First-principles data

According to DFT (LDA), a nanosheet of Ga₂TeSe in R3m (2 layers) has an energy of cleavage of 0.17 J/m^2. At the DFT-r2SCAN level, calcium pernitride in Pa3̄ shows a formation energy of -0.55 eV per atom. At the r2SCAN with spin-orbit coupling level, BaN₃I in P4/nmm shows a VB-edge spin splitting Δ_v from r2SCAN of 0.000 meV, a Rashba spin-orbit coupling strength at the top of the valence band in r2SCAN of 0.00 eV Å, a CBM spin splitting (r2SCAN) of 0.000 meV, an α_R (CBM, r2SCAN) of 0.00 eV Å and a valley splitting at the valence band maximum (r2SCAN) of 0.000 meV. At the DFT-PBEsol level, Al₂RhRu in P4/mmm (1 + 1 superlattice) shows a bulk modulus K of 216 GPa. At the DFT-PBEsol level, AgCu2Al in P-3m1 shows a bulk modulus K of 130 GPa. At the DFT-PBE level, Rb2AuAs in Cmcm shows a theoretical density of 5.33 g/cm³, an energy relative to the most stable decomposition products of -44 meV per atom and an E_coh of 2.38 eV per atom. At the an optimally tuned hybrid with spin-orbit coupling level, CaLa2GeCl4 in P-3m1 shows a computed band gap of 0.78 eV. At the DFT-r2SCAN level, InMnSrH₆ in F4̄3m shows a theoretical density of 5.04 g/cm³ and an E_coh of 2.53 eV per atom. According to DFT-r2SCAN, Au2HgP2 in Cmcm has a volume per atom of 21.0 Å³ per atom. At the DFT-PBE level, tellurium in I4₁/acd shows a theoretical density of 6.25 g/cm³, an energy relative to the most stable decomposition products of 84 meV per atom, an E_coh of 2.33 eV per atom and a DOS(E_F) of 0.03 per eV per atom. In experiments on Te (P3121), the cohesive energy is 2 eV per atom (0 K). In experiments on Te (hexagonal-rhombohedral, P3121), the density is 6.24 g/cm³ (293 K). According to DFT-r2SCAN, LiAg in P4/nmm (4 + 4 superlattice) has a volume per atom of 17.9 Å³ per atom. When LiAg (Pm-3m) is measured, the volume is 15.90 Å³/atom (diffraction). According to PET-OMat-S (machine-learned potential), cubic indium mononitride (-1% biaxial strain in the (001) plane) has a volume per atom of 16.0 Å³ per atom. Experimentally, unstrained InN (P63mc) has a volume of 15.39 Å³/atom (diffraction). At the r2SCAN+U level, sodium manganese(III) oxide in I4₁/amd shows a theoretical density of 4.29 g/cm³. As measured, NaMnO2 (β, Pmmn) has a density of 4.2 g/cm³. According to PET-MAD-S 1.6 (machine-learned potential), Mo₃Ta in P4/mmm has a formation energy of -0.12 eV per atom. At the DFT-PBEsol level, L12 scandium trialuminide in Pm3̄m (remark: doubtful) shows a Fermi velocity averaged over the Fermi surface of 7.205 10⁵ m/s. According to DFT-PBE, ScTaCrB6 in Pmma has a theoretical density of 6.96 g/cm³, an energy relative to the most stable decomposition products of -23 meV per atom, an E_coh of 6.70 eV per atom and a DOS(E_F) of 0.23 per eV per atom. According to PBE+D3, CuAu-ordered Ga₂PAs (+1.5% biaxial strain in the (001) plane) has a strain energy of 3.542 meV per atom and an average in-plane stress (tensile positive) of 1.704 GPa. According to r2SCAN+U, FeThRuO6 in P21/m has a theoretical density of 6.96 g/cm³. According to PET-OMAD-S (machine-learned potential), galena (PbS) in Fm-3m (started as Pmmn) has a Poisson's ratio (Hill) of 0.295, a polycrystalline longitudinal sound velocity of 3.351 km/s, a speed of sound (shear waves, polycrystal) of 1.808 km/s and a θ_D from elastic constants of 203.5 K. When PbS (Fm-3m) is measured, the Poisson's ratio is 0.28 (galena, isotropic mean value for mineral), the longitudinal speed of sound is 3460 m/s (NaCl type), the transverse speed of sound is 2.049 km/s (295 K, Voigt-Reuss-Hill average of measured elastic constants) and the Debye temperature is 228 K. At the r2SCAN+rVV10 level, CaZn₂Si₂O₇·H₂O in Aea2 shows a volume per atom of 11.1 Å³ per atom. Measurements on CaZn2Si2O7·H2O (Aea2) find a volume of 11.27 Å³/atom (293 K, diffraction). At the PET-OMat-S (machine-learned potential) level, TiCuAg in P3m1 shows a formation energy of 0.09 eV per atom. At the DFT-PBEsol level, NbTa₃C₄ in Pm3̄m shows a formation energy of -0.67 eV per atom. At the r2SCAN+rVV10 level, barium copper tin sulfide in Ama2 shows a volume per atom of 23.0 Å³ per atom. At the DFT-PBEsol level, In₂CuPd₃ in P3̄m1 shows a theoretical density of 10.77 g/cm³ and a DOS(E_F) of 0.39 per eV per atom. According to DFT-PBEsol, sodium zinc antimonide in P4/nmm (at 2 GPa) has a (ρλ)_c of 460.2 10⁻¹⁶ Ω m². According to DFT-HSE06, TaRb₃S₄ in Pnma has a computed E_g (direct) of 3.85 eV, a bandgap calculated with spin–orbit coupling (SOC) of 3.83 eV, a theoretical density of 3.52 g/cm³ and an energy relative to the most stable decomposition products of -205 meV per atom. At the r2SCAN+rVV10 level, rock-salt PbSe in Fm-3m (at 6 GPa) shows a volume per atom of 26.5 Å³ per atom. Experiment gives PbSe (Fm-3m) at ambient pressure a volume of 28.67 Å³/atom (298 K, diffraction). According to DFT-PBE, Bi₃LaCa₃ in R3c has a formation energy of -0.95 eV per atom. According to r2SCAN+rVV10, Hf2SnN MAX phase in P63/mmc has a volume per atom of 16.4 Å³ per atom. At the DFT-r2SCAN level, TiHf₂ScN₅ in Cm shows a formation energy of -1.89 eV per atom. At the isotropic Eliashberg theory in r2SCAN level, Tc₂ReC in P6̄m2 shows an isotropic Eliashberg T_c (r2SCAN) of 0.8 K. At the DFT-PBEsol level, IrNi₄Te₄ in Fm3̄m shows a volume per atom of 20.1 Å³ per atom.